Formula & Symmetry & System & Functional & Remark & Result & experiment \\
\hline
NbAmSr2O6 & P21/c, No. 14 & - & r²SCAN & - & energy above the hull (EAH) 10 meV per atom; atomisation energy per atom 6.12 eV/atom; mass density 6.90 g/cm^3; energy of formation including the spin-orbit interaction -3.197 eV/atom & - \\
TcPdO4 & P21/c & - & TASK & - & theoretical band gap Eg 0.00 eV & - \\
D022 Al3Nb & - & at T = 300 K & r²SCAN & metallic, and in good metals electrons carry most of the heat; the lattice part leaves out scattering by electrons, so may be too high & κL along a 41 W m-1 K-1; κL,b 41 W m-1 K-1; lattice thermal conductivity along the c axis 20 W m-1 K-1 & - \\
CaGe3 & I4/mmm & - & r²SCAN+rVV10 & - & elongation ratio of the Wulff shape 1.09; ECS flatness 1; fraction of the Wulff shape covered by the predominant {hkl} family 31 %; mean surface energy of the equilibrium morphology 0.786 J m⁻²; formation energy of a 5-nanometer particle -0.161 eV/atom; sphericity of the Wulff shape 0.96 & - \\
IrSb & P63/mmc & - & r²SCAN & - & total magnetic moment per atom 0.00 Bohr magnetons per atom & - \\
Cd3Zn2Te5 & I-4m2 & neutral Zn-on-Te antisite (site 3 of 3), 30-atom cell & HSE06 & - & theoretical width of the largest electronic gap close to EF 0.790 eV; theoretical HOMO-LUMO energy gap ΔEHL 0.790 eV & Zn0.40Cd0.60Te (alloy, F-43m): band gap 1.84 eV (film, 4.5 K, exciton photoluminescence plus binding energy) \\
MgAg12Al6 & R-3 & - & r²SCAN & - & reflectivity for light of wavelength 450 nm 69 %; reflectivity for light of wavelength 550 nm 72 %; reflectivity for light of wavelength 633 nm 72 %; reflectivity for light of wavelength 650 nm 73 % & - \\
CsMgI3 & P63/mmc & - & r²SCAN+rVV10 & - & Vzz(Cs) 2.57 ×10²¹ V/m²; EFG asymmetry parameter η at the Cs site 0.00; magnitude of e²qQ/h at the Cs site 0.213 MHz; frequency of the uppermost Cs NQR line 0.046 MHz; Vzz(Mg) -0.083 ×10²¹ V/m²; EFG asymmetry parameter η at the Mg site 0.00 & - \\
KTaCl6 & C2/c & - & r²SCAN+rVV10 shifted to the HSE06 gap & - & direct optical absorption onset E_onset at 1 μm⁻¹ 3.98 eV; theoretical optical absorption onset relative to Eg 0.12 eV; direct optical absorption onset E_onset at 10 μm⁻¹ 4.10 eV; coefficient of direct absorption for 589 nm light 0.00 per μm; ideal PCE at 0.5 μm absorber thickness (direct transitions only) 0.0 % & - \\
NiLaTeO6 & C2, No. 5 & - & r²SCAN+U & - & electron effective mass m* 3.50 m_e & - \\
Hg2ZnS3 & Cc, No. 9 & - & PBEsol & - & lowest zone-centre optic mode frequency (negative when imaginary) 26.09 cm⁻¹ & - \\
InPd2Sc2 & P4/mbm, No. 127 & - & r²SCAN & - & unscreened intraband plasma energy 3.52 eV; minimum unscreened ħω_p over polarizations 2.79 eV; ħω of the lowest plasmon 11.84 eV; LSPR quality factor −ε′/ε″ (λ = 633 nm) 0.23; absorptance averaged over the solar spectrum in the opaque limit 39 %; visible light transmission (VLT) through a 10 nm film 28 % & - \\
K3Ta3O6(BO3)2 & P-62m & - & r²SCAN & - & electron effective mass in the ab plane 0.90 m_e; effective electron mass in the c direction 0.40 m_e & - \\
MgBaSi & Pnma, No. 62 & (101) surface, top layer Ba, then BaSi & r²SCAN & - & out-of-plane displacement of outer barium atoms (positive away from the slab centre) 0.16 Å & - \\
skutterudite IrP3 & - & electrons in the conduction band & r²SCAN+SOC & The undoped crystal's own electrons and holes change the coefficient by 10 μV/K or more up to 10¹⁹ per cm³ at 600 K and up to 10²⁰ at 900 K, and the second set's often at heavier doping and lower temperature too. Those values, of which some even have their sign reversed, hang on the gap, and on giving electrons and holes the same relaxation time. r2SCAN usually makes a gap too narrow. HSE06 gives these bands a gap of 0.78 eV & (S²σ/τ)_max at T = 300 K 23 ×10¹⁰ W/(m K² s); (S²σ/τ)_max at T = 600 K 41 ×10¹⁰ W/(m K² s); (S²σ/τ)_max at T = 900 K 61 ×10¹⁰ W/(m K² s) & - \\
LaHfTaO6 & P-31c & holes & HSE06+SOC & - & (S²σ/τ)_max at T = 300 K 18 ×10¹⁰ W/(m K² s); (S²σ/τ)_max at T = 600 K 27 ×10¹⁰ W/(m K² s); (S²σ/τ)_max at T = 900 K 31 ×10¹⁰ W/(m K² s) & - \\
UBeCsN3 & P21/m, No. 11 & - & r²SCAN & - & energy above the hull (EAH) 25 meV per atom; atomisation energy per atom 5.16 eV/atom; mass density 6.70 g/cm^3; energy of formation including the spin-orbit interaction -1.148 eV/atom & - \\
Ti8SrBa7O24 & I4mm, No. 107 & neutral Ti vacancy (VTi), Wyckoff 8c, x = 0.25, y = 0.25, z = 0.88, titanium-rich & r²SCAN & - & formation energy of the unrelaxed defect 17.15 eV; ΔM_tot 2 μB & - \\
LaSbAs & P-6m2, No. 187 & - & optB88-vdW & doubtful & average Fermi velocity 6.348 10⁵ m/s & - \\
Cu3Si & Imm2, No. 44 & - & r²SCAN & - & unscreened intraband plasma energy 7.27 eV; minimum unscreened ħω_p over polarizations 7.10 eV; ħω of the lowest plasmon 17.31 eV; LSPR quality factor −ε′/ε″ (λ = 633 nm) 0.27; absorptance averaged over the solar spectrum in the opaque limit 33 %; visible light transmission (VLT) through a 10 nm film 19 % & - \\
GdIBr & P63mc, No. 186 & - & r²SCAN+rVV10 & - & theoretical band gap Eg 0.82 eV & - \\
Nb2LiNaO4 & P-3m1, No. 164 & superlattice, 1/1 stacking & PBEsol & - & volume per atom 10.1 A^3/atom & - \\
Ni2La2O5 & P42/m, No. 84 & - & r²SCAN+U & - & NN Ni–O separation 1.90 Å; NN La–O separation 2.35 Å & - \\
Cd11Ba & I41/amd, No. 141 & - & r²SCAN & - & Ba-5d N(EF) per eV per Ba atom 0.52; Cd-4d N(EF) per eV per Cd atom 0.003 & - \\
PdBa3As & P21/c, No. 14 & - & r²SCAN+rVV10 & - & Ba-5d N(EF) per eV per Ba atom 0.41; Pd-4d N(EF) per eV per Pd atom 0.049; As-4s N(EF) per eV per As atom 0.013; As-4p N(EF) per eV per As atom 0.19 & - \\
SnAlMg14 & Amm2, No. 38 & - & r²SCAN & - & Im ε_inter at ħω = 0.5 eV 203; Im ε_inter at ħω = 0.75 eV 132; Im ε_inter at ħω = 1 eV 75; Im ε_inter at ħω = 1.25 eV 42; Im ε_inter at ħω = 1.5 eV 25; Im ε_inter at ħω = 2 eV 12 & - \\
NiGe/GaP(001) Schottky junction & - & - & r²SCAN & - & interface energy E_int 1.10 J m⁻² & - \\
Ca4OS3 & Pmn21, No. 31 & +2.4% shear deformation between [100] and [010] & HSE06 & - & theoretical smallest valence-to-conduction band gap at the same k-point 3.896 eV; ΔE vs. the undeformed cell 0.199 meV per atom; shear component of the stress tensor 0.104 GPa & - \\
Mo4ZrSc & F-43m, No. 216 & Si as a dilute alloying solute & r²SCAN & it replaces Mo; with a chemical potential of 0.0 eV for the replaced atom & solution enthalpy referenced to the pure solute element -1.22 eV & - \\
CdAg2SiSe4 & I-42m, No. 121 & In on the Cd site (InCd), under the most favorable growth conditions for the defect & r²SCAN+rVV10 with HSE06 band edges & further charges may be stable & formation energy (EF = Eg/2) 0.39 eV & - \\
KCdCl3 & Pnma & - & r²SCAN+rVV10 & - & √⟨u_a²⟩ of Cl at 298 K 0.143 Å; root mean square displacement (RMSD) of Cl along the crystallographic b axis at 298 K 0.134 Å; root-mean-square displacement of chlorine along the c axis at 298 K 0.138 Å & - \\
Ga4PdIr3Ca2 & P-4m2, No. 115 & - & r²SCAN & metallic, and in good metals electrons carry most of the heat & bulk-to-shear modulus ratio 3.79; speed of sound (longitudinal) 4.23 km/s; transverse speed of sound 1.87 km/s; average elastic wave velocity vm 2.11 km/s; Debye temperature θD 239 K; κL,min 0.64 W m-1 K-1 & - \\